Calculated properties

Within r²SCAN, Ca₃LaCu (R3̄m) is found to have an atomic volume of 38.2 Å^3/atom.

Within GGA-PBEsol, ε-TiH₂ (I4/mmm) (remark: doubtful) is found to have an avg. Fermi velocity vF of 2.269 10⁵ m/s.

In the lab, NaBr (Fm-3m) shows a band gap of 7.1 eV. rock-salt NaBr (Fm3̄m) was studied in HSE06@PBE, where its calculated bandgap energy equals 5.34 eV.

Within HSE06@PBE, ordered Sn₀.₇₅Si₀.₂₅O₂ (Cmmm) (+2% uniaxial strain along [001]) is found to have a calculated bandgap energy of 2.59 eV.

Ca₃HgN (Pm3̄m) was studied in r²SCAN, where its r2SCAN electron-phonon resistivity at 300 K in the lowest-resistivity direction equals 26.46 μΩ·cm.

Experimentally, ZrN (Fm-3m) at ambient pressure has a volume of 11.99 Å³/atom (diffraction). Within SevenNet-l3i5 (machine-learned potential), rock-salt ZrN (at 5 GPa) is found to have an atomic volume of 12.0 Å^3/atom.

Y₂C (R3̄m) (+3% uniaxial strain along [0001], other dimensions held) was studied in PET-OMat-S (machine-learned potential), where its lowest zone-centre optic mode frequency (negative when imaginary) equals 130.0 cm^-1.

RbPbLuF6 (Cmc21) was studied in GGA-PBE, where its crystallographic density Dx equals 6.52 g/cm3, its E_hull (compound itself excluded from the hull) equals 50 meV/atom and its cohesion energy equals 4.81 eV per atom.

B₃P₂N (Imm2) was studied in GFN1-xTB (tight binding), where its atomic volume equals 9.7 Å^3/atom.

Within r2SCAN, from the optical spectrum, β-MgAgSb (P4/nmm) is found to have an ωp,intra of 2.10 eV.

In experiments on AgI (P63mc), the static permittivity is 7 (β, wurtzite). beta-AgI was studied in r²SCAN, where its static relative permittivity equals 6.4.

Within r2SCAN+U, LiMn₂F₅ (Cmcm) is found to have a crystallographic density Dx of 3.25 g/cm3 and an E_hull (compound itself excluded from the hull) of 52 meV/atom.

LuCuZnS₃ (R3m) was studied in a switching path (energies and Berry phases in r2SCAN), where its intrinsic coercive field equals 97.7 MV/cm.

ZnPtF₆ (R3̄) was studied in HSE06, where its calculated Eg^dir equals 4.37 eV.

Within r²SCAN, ScNi (Cmcm) is found to have a crystallographic density Dx of 5.28 g/cm3, a cohesion energy of 4.78 eV per atom and a total density of states (TDOS) at EF of 0.72 per eV per atom.

A neutral vacancy on the H sublattice (2-fold site) in BaTiTe₂H₂ (Pmm2) (under +0.75% of biaxial strain in the (100) plane (on the ordered crystal's own axes), 24-atom cell, from the pure elements) was studied in GGA-PBE, where its formation energy equals -0.20 eV.

ordered Rb₀.₂₅Li₀.₇₅I (Pm3̄m) was studied in r²SCAN (remark: doubtful: it includes the strain energy of another functional's geometry), where its ΔE_mix vs. Fm3̄m RbI and Fm3̄m LiI equals 150.3 meV/atom.

Within r²SCAN, YSc₂Zr₄Ir₃ (P4/mbm) is found to have a heat of formation of -0.63 eV per atom.

In the lab, unstrained InP (F-43m) shows a volume of 25.27 Å³/atom (diffraction). InP (+1.5% biaxial strain in the (111) plane) was studied in WC, where its atomic volume equals 26.5 Å^3/atom.

ordered Mg₀.₅Zn₀.₅Te (P4̄m2) was studied in LDA, where its arithmetic mean of the Voigt and Reuss shear moduli equals 16.77 GPa, its Young's modulus (Voigt–Reuss–Hill average) equals 44.85 GPa, its highest Gamma-point phonon wavenumber of the calculated cell equals 281.3 cm^-1, its ΔE_mix vs. F4̄3m ZnTe and F4̄3m MgTe equals 20.78 meV/atom, its Hill-averaged Poisson ratio equals 0.337 and its isotropic aggregate VP equals 3.764 km s⁻¹.

Li₅Zr₂ (R3̄m) was studied in GGA-PBEsol, where its D(E) averaged from about 0.2 eV below to about 0.2 eV above EF equals 0.720 states/eV per atom, its arithmetic mean of the Voigt and Reuss shear moduli equals 13.31 GPa, its Young's modulus (Voigt–Reuss–Hill average) equals 34.18 GPa, its C11 equals 49.87 GPa, its C12 equals 15.55 GPa and its C13 equals 13.94 GPa.

Within r2SCAN+rVV10, Tb₆MgO₆Cl₈ (P3̄m1) (temperature: 300) is found to have a Tr(κL)/3 of the isotopically pure material at 300 K (BTE, r2SCAN functional) of 10.79 W/(m K), a 4ph scattering rate Γ_4ph normalised by the total rate for heat-carrying modes at 300 K (BTE with r2SCAN force constants) of 4 % and a phonon mean free path at 50% cumulative lattice thermal conductivity at 300 K (BTE, r2SCAN) of 42.7 nm.

Li₂PdS₂ (Immm) was studied in r2SCAN+rVV10, where its heat of formation equals -0.98 eV per atom.

Within r2SCAN+rVV10, TlSbTeSe (P2₁/m) is found to have a heat of formation of -0.30 eV per atom.